First-principles data

We ran HSEsol on YScAlN₃ (yttrium scandium aluminum nitride) (space group P3m1) (-1% biaxial strain in the (0001) plane) and found that its theoretical Eg (direct) is 2.486 eV. We ran vdW-DF-cx on Li3Sb (space group Fm-3m) (-1% uniaxial strain along [111]) and found that its theoretical Eg (direct) is 2.254 eV. In experiments on Li3Sb (Fm-3m), the smallest direct gap is 3.1 eV (film, optical). We ran PBE0 on Ca₃AsSb (space group Pm3̄m) (+2.4% uniaxial strain along [110]) and found that its theoretical Eg (direct) is 1.527 eV. When gallium phosphide (+1% uniaxial strain along [110]) is calculated with PW91, the theoretical Eg (direct) is 1.733 eV. In experiments on unstrained GaP (F-43m), the smallest direct gap is 2.78 eV (298 K, at zone centre). When In₂GaP₂As (space group I4̄m2) is calculated with HSE06, the theoretical Eg (direct) is 1.276 eV. We ran HSE06 on AlBP₂ (space group R3m) (-1% uniaxial strain along [11-20]) and found that its theoretical Eg (direct) is 2.317 eV. When B2NP (space group P3m1) (+0.8% uniaxial strain along [1-100]) is calculated with GW (G0W0 from PBE), the theoretical Eg (direct) is 1.793 eV. When a free-standing 2D crystal of GeSb₂S₄ is calculated with MS2, the theoretical Eg (direct) is 0.473 eV. When 2H-ScCuO₂ (space group P6₃/mmc) is calculated with HSE06, the theoretical Eg (direct) is 3.763 eV. Experiment gives ScCuO2 (3-layer polytype, R-3m) an optical gap of 3.88 eV (powder, UV-vis absorption spectra). We ran HSE06+D3(BJ) on a (101̄0)-oriented aluminum nitride surface (8.1 Å film) and found that its theoretical Eg (direct) is 3.828 eV. In experiments on bulk AlN (wurtzite, P63mc), the band gap is 6.2 eV (300 K, direct). We ran GW (G0W0 from PBE) on BeLa₂Sb₂Te (space group P6̄m2) and found that its theoretical Eg (direct) is 1.641 eV. We ran HSE06@PBE on cadmium telluride and found that its theoretical Eg (direct) is 1.429 eV. Experiment gives it a band gap of 1.56 eV (bulk). We ran HSE06@PBE on brucite (MgH₂O₂) (+3% biaxial strain in the (0001) plane, other dimensions held) and found that its theoretical Eg (direct) is 6.053 eV. We ran mBJ on boron nitride (space group Fmm2) (+3% biaxial strain in the (010) plane) and found that its theoretical Eg (direct) is 6.093 eV. In the lab, BN (hexagonal (layered), P63/mmc) shows a smallest direct gap of 6.42 eV (film, 300 K, photocurrent excitation spectroscopy). We ran HSE06@PBE on ordered Ge₀.₅Si₂.₅N₄ (space group I4̄) (+2.25% biaxial strain in the (100) plane, other dimensions held) and found that its theoretical Eg (direct) is 4.747 eV. When cuprite (cuprous oxide) (at 16 GPa) is calculated with HSE06, the theoretical Eg (direct) is 1.324 eV. In the lab, Cu2O (Pn-3m) at ambient pressure shows a band gap of 2.1 eV (298 K).